According to r2SCAN+rVV10, Bi$_3$S$_5$ (space group C2/m, no. 12) has a formation energy from the elements of -0.34 eV per atom.
At the r2SCAN+rVV10 with HSE06 band edges level, a Cd monovacancy (V$_{Cd}$) in Cu$_2$CdGeTe$_2$Se$_2$ (space group C2, no. 5) (growth conditions giving the lowest defect formation energy) shows a formation energy with the Fermi level at midgap of 0.79 eV.
At the r2SCAN+rVV10 level, ordered In$_{0.5}$Al$_{0.5}$TeI (space group Pc, no. 7) shows a net spin moment of 0.00 μB per atom.
According to diffusion Monte Carlo, rock-salt RbF (space group Fm-3m) (on the r2SCAN structure) has a cohesion energy of 3.70 eV per atom. Experiment gives it a cohesive energy of 3.68 eV per atom.
At the HSEsol level, ceria (CeO$_2$) shows a C$_{33}$ of 419 GPa, a C$_{44}$ of 64.0 GPa and a C$_{66}$ of 64.0 GPa. Experiment gives CeO2 (Fm-3m) a C44 of 60 GPa (Brillouin scattering).
According to r2SCAN with HSE06 band edges, a Li-on-Sr antisite defect (Li$_{Sr}$) in LiSr$_2$(CN$_2$)Br$_3$ (space group Fd-3m, no. 227) (remark: further charges may be stable) has a no-phonon line energy for electron trapping by the defect in charge state 0 of 4.11 eV, a relaxation energy for electron capture in charge state 0 of 0.88 eV, a mean phonon energy of the q → q − 1 electron-capture transition with q = 0 of 49 meV, a lower bound on the HR factor for electron capture at charge 0 of 18.1, a classical barrier height E$_b$ for radiationless electron capture at defect charge 0 of 2.96 eV and a vertical emission energy for radiative electron capture by the 0 state of 3.23 eV.
At the r2SCAN+rVV10 level, C15H19AuClN3O (space group P21) shows a formation energy from the elements of -0.12 eV per atom.
According to r2SCAN, ordered Mg$_{0.75}$Cd$_{0.25}$Te (space group P-43m, no. 215) has a lattice parameter a of 6.488 Å, a crystal density of 4.231 g/cm3, a nearest-neighbor distance averaged over all atoms of 2.804 Å and a mean interatomic distance between tellurium and its 4 nearest neighbouring atoms of 2.809 Å.
At the r2SCAN+rVV10 level, InTi$_5$Te$_8$ (space group C2/m, no. 12) shows an In-site V$_{zz}$ of -2.81 ×10²¹ V/m², an asymmetry parameter η of the In EFG tensor of 0.26, an In quadrupolar coupling constant C$_Q$ (absolute value) of 52.4 MHz and a frequency of the uppermost In NQR line of 8.69 MHz.
At the r2SCAN+rVV10 level, Pb$_3$GeBr$_8$ (space group R-3m, no. 166) shows an average partial charge on lead by Bader partitioning of 1.17 e, an average partial charge on germanium by Bader partitioning of 1.02 e and an average partial charge on bromine by Bader partitioning of -0.57 e.
At the r2SCAN level, Tl (space group P63/mmc) shows a V/N of 30.1 Å³ per atom. In the lab, it shows a volume of 28.04 Å³/atom (5 K, diffraction).
At the r2SCAN with spin–orbit coupling level, holes in MgSiP2 (space group Pna21) shows a max. power factor/τ (Seebeck magnitude ≥ 100 μV/K, T = 300 K) of 4.3 ×10¹⁰ W/(m K² s).
According to r2SCAN, Ca2PtAl3 (space group P63/mmc) has a density of states at the Fermi energy including spin-orbit interaction of 0.38 per eV per atom and a cohesive energy including spin-orbit coupling of 4.09 eV per atom.
According to r2SCAN+U+rVV10, TlFe2Br6Cl2 (space group P-3) has a distance between the nearest iron and chlorine atoms of 2.14 Å, a distance between the nearest iron and bromine atoms of 2.38 Å and a distance between the nearest thallium and bromine atoms of 2.94 Å.
According to HSE12, In$_2$AlN$_3$ (100) (space group I-4m2, no. 119) (10.1 Å thick layer) has a theoretical energy band gap of 1.97 eV.
According to DD-RSH-CAM, Li substituting for Zn (Li$_{Zn}$) in ordered Cd$_{0.5}$Zn$_{0.5}$S (space group Pna2$_1$, no. 33) (remark: further charges may be stable) has a (+2/+1) charge transition level above the VBM of 0.21 eV, a (+2/+1) charge transition level below the CBM of 3.12 eV, a (+1/-1) charge transition level above the VBM of 0.56 eV and a (+1/-1) charge transition level below the CBM of 2.77 eV.